Computed values

crystal; space group; system; theory; calculated electronic band gap [eV]; experiment
NbMnBa2S6; #166; -; HSE06; 0.00; -
SrO2; #139; uniaxial [100] strain of -1%; HSE06; 4.60; -
L-cysteine form I (C3H7NO2S); -; -; HSE06; 6.16; optical gap = 4.68 eV (powder, UV transmission in KBr pellet)
Mn7F16; C2/m; -; HSE06; 1.22; -
C16H12ClFO3S; P-1; -; HSE06; 4.23; -
InYTe3; #12; -; r²SCAN+rVV10; 0.78; -
AlInO3; -; (100) film, thickness ≈ 10 Å, indices referred to the ordered cell, S substituted for the outermost O; HISS; 3.36; -
SnScLa; #139; -; r2SCAN; 0.00; -
ScYSe3; #161; -; HSE06; 2.40; -
C8H8BrNO2; #4; external pressure of 1 GPa; rev-vdW-DF2; 2.31; -
Zn2Si2PSb2As; #5; +4.5% isotropic strain within the (001) plane; r²SCANh; 0.76; -
Li2O2; P-62m; -; r2SCAN; 2.61; Li2O2 (P63/mmc): optical gap = 3.0 eV (powder, 295 K, UV/Vis diffuse reflectance)
Ba2Zn2SiPb; #187; under +0.75% shear between [1-100] and [11-20]; r2SCAN; 0.00; -
Ti4Ta4SiGe3; Amm2; -; HSE06; 0.00; -
Sr3TeO6; #14; -; HSE06; 5.15; -
Os2CeLaP2O2; #99; -; HSE06; 0.00; -